DFT results

We ran r²SCAN on BaPSe4Tl in P21/m, No. 11 and found that its r2SCAN band gap without spin-orbit coupling is 1.50 eV.
We ran PET-OMat-S (machine-learned potential) on ScTi2InC in P4/mmm and found that its bulk modulus B is 125 GPa.
We ran r²SCAN on Sc11Mg4Hf5As20 in I4/m and found that its crystallographic density D_x is 6.06 g cm⁻³, its energy relative to competing phases is 14 meV atom⁻¹, its crystal binding energy relative to isolated atoms is 4.81 eV/atom and its total density of states (TDOS) at E_F is 0.13 per eV per atom.
When valence-band holes in CdC2H3PO3·H2O in Pmn21, No. 31 is calculated with r2SCAN + spin-orbit coupling, the Seebeck coefficient S at T = 600 K and doping concentration 1e+18 cm⁻³ is 724 μV/K, the Seebeck coefficient S at T = 600 K and doping concentration 1e+19 cm⁻³ is 526 μV/K, the Seebeck coefficient S at T = 600 K and doping concentration 1e+20 cm⁻³ is 330 μV/K and the Seebeck coefficient S at T = 600 K and doping concentration 1e+21 cm⁻³ is 153 μV/K.
When zinc silicon nitride (ZnSiN2) in P3m1, No. 156 (under uniaxial strain of -0.75% in the [11-20] direction) is calculated with r²SCAN, the average transverse strain is 0.175 %.
We ran r²SCAN on AuZn on 4H-SiC(0001) and found that its γ_int is 1.58 J/m².
We ran r²SCAN on Mg5Pd4Ga in P4/mmm and found that its volume is 16.2 Å³ per atom.
We ran PET-MAD-S 1.6 (machine-learned potential) on In4ScTa2 in I4/mmm, No. 139 and found that its lowest zone-centre optic mode frequency (negative when imaginary) is 69.66 cm-1.
We ran r²SCAN on the scheelite zirconium germanate(001) surface (outermost layer 2 O, subsurface ZrGe, from the bulk band edges) and found that its surface ionization potential is 7.95 eV.
When Ba3CuGa4 in Pmmn is calculated with r²SCAN, the intraband plasma frequency is 2.02 eV, the rms electron group velocity at E_F is 3.38 ×10⁵ m/s, the figure of merit ρ_0λ is 47.0 ×10⁻¹⁶ Ω m², the minimum plasma energy ħω_p is 0.89 eV, the ω_p,max is 3.07 eV and the resistivity–mean free path product along the best axis is 23.2 ×10⁻¹⁶ Ω m².
When Br6CsMnTm in P312, No. 149 is calculated with HSE (remark: 4f levels left out), the theoretical E_g is 4.94 eV.
We ran r2SCAN shifted to the HSE06 gap on C3LiN3O3Sr in C2/c, No. 15 and found that its n (λ = 589 nm, E at 8° to c) is 1.56, its refractive index n along [010] at λ = 589 nm is 1.93 and its refractive index nearly perpendicular to (100) at a wavelength of 589 nm is 1.94.
When CoNi2Si in P21/m, No. 11 is calculated with r²SCAN, the volume magnetization μ_0M is 0.47 T and the electron spin polarisation at ε_F is -45 %.
When Ca4Sn2F in I4/mmm is calculated with r²SCAN, the E_form is -1.43 eV/atom.
We ran r²SCAN on AlC3La3 in Pnma, No. 62 and found that its volume is 18.6 Å³ per atom.
When Bi8Ca4Pd3 in P-4m2, No. 115 is calculated with r2SCAN+rVV10, the volume is 27.1 Å³ per atom.
When a film of Co(0001) on CaWO4(001) is calculated with r2SCAN+rVV10 (remark: this method failed a lab check: a work of adhesion's change between two substrates), the ideal work of separation is 0.86 J/m², the work of adhesion (limited to the metal's work of cohesion) is 0.86 J/m² and the contact angle (CA) is 132 deg.
When B4Mo3 in Immm, No. 71 is calculated with GGA-PBEsol (remark: without LO-TO splitting), the top zone-centre optical mode is 785 cm-1.
When HfCu2Ga3 in Cmmm is calculated with r²SCAN, the λ_dip (reflectance) is 390 nm and the reflectivity at the dip wavelength is 51 %.
When cobalt distannide (CoSn2) in Fm-3m, No. 225 (biaxially strained by -0.5% in the (001) plane) is calculated with WC, the DOS near E_F (about ±0.2 eV) is 0.571 states/eV per atom, the average v_F is 5.685 10⁵ m/s, the strain energy E_s is 0.554 meV atom⁻¹ and the avg. in-plane stress (+ = tension) is -0.974 GPa.
When C8H12CuN6O8 in P21/c, No. 14 is calculated with r2SCAN+rVV10, the copper 3d occupation number per atom is 9.2, the VBM-referenced center of mass of the occupied Cu 3d partial DOS is -1.93 eV, the carbon 2p occupation number per atom is 2.6, the VBM-referenced center of mass of the occupied C 2p partial DOS is -5.52 eV, the oxygen 2p occupation number per atom is 4.6 and the VBM-referenced center of mass of the occupied O 2p partial DOS is -3.53 eV.
We ran r²SCAN on KAgCrO4 in I-4 (remark: doubtful: it relaxed to a cell whose proportions differ from the given one's by over 8%) and found that its theoretical E_g is 1.67 eV.
We ran r²SCAN on PrPtSn in P-62m and found that its volume is 23.4 Å³ per atom.
When BaSrSTe in R3m is calculated with LDA, the Θ_D (elastic) is 238.4 K.
When ScTi2Zn2 in C2/m, No. 12 is calculated with r²SCAN, the volume is 16.9 Å³ per atom.
When O4SnV in Cmmm, No. 65 is calculated with r2SCAN+U shifted to the HSE06 gap, the static refractive index n(0) is 2.24, the high-frequency dielectric constant is 5.01, the n at 589 nm is 2.34, the long-wavelength Δn is 0.219, the 589 nm birefringence is 0.257 and the V-number is 14.
When ordered Sn0.5Si6.5Pb in P-42m, No. 111 (biaxially strained by -2.4% in the (001) plane) is calculated with r²SCAN, the length of lattice vector a is 5.529 Å, the unit cell dimension c is 11.63 Å, the crystallographic density D_x is 4.195 g cm⁻³, the average nearest-neighbor distance is 2.398 Å, the distance from lead to the closest atom in its first coordination shell is 2.569 Å and the largest Pb–ligand distance in the first coordination shell is 2.578 Å.
We ran HSE06 + spin-orbit coupling on conduction electrons in ilmenite-type O3SbTl and found that its Seebeck coefficient S at T = 300 K and doping concentration 1e+18 cm⁻³ is -628 μV/K, its Seebeck coefficient S at T = 300 K and doping concentration 1e+19 cm⁻³ is -429 μV/K, its Seebeck coefficient S at T = 300 K and doping concentration 1e+20 cm⁻³ is -232 μV/K and its Seebeck coefficient S at T = 300 K and doping concentration 1e+21 cm⁻³ is -63 μV/K.
In experiments on GaTe (C2/m), the thermal conductivity is 8 W/(m K) (single crystal, 300 K, laser flash). When monoclinic GaTe in C2/m is calculated with Boltzmann equation in r2SCAN+rVV10, the ratio of coherence conductivity κ_c to total lattice thermal conductivity κ_L at 300 K (BTE with the r2SCAN functional) is 0.89 %, the κ_L,max/κ_L,min at 300 K (r2SCAN, BTE) is 8.83, the lattice contribution to the thermal conductivity along the least conducting axis at 300 K, calculated by solving the BTE with the r²SCAN functional is 1.16 W m⁻¹ K⁻¹, the average phonon broadening relative to mode frequency at 300 K from the BTE with the r2SCAN functional is 0.82 % and the BTE-calculated mean phonon thermal conductivity κ_ph at 300 K using the r²SCAN functional is 5.38 W m⁻¹ K⁻¹.
We ran PET-OMAD-S (machine-learned potential) on GaSbSr in Pnma, No. 62 and found that its bulk modulus B is 38 GPa.
When Cl6CrGeTl in P312, No. 149 is calculated with r2SCAN+U+rVV10, the Cr–Cl nearest-neighbor distance is 2.36 Å, the Ge–Cl nearest-neighbor distance is 2.65 Å and the Tl–Cl nearest-neighbor distance is 3.13 Å.
When Mo2NbSi6 in C222, No. 21 is calculated with WC, the DOS near E_F (about ±0.2 eV) is 0.285 states/eV per atom.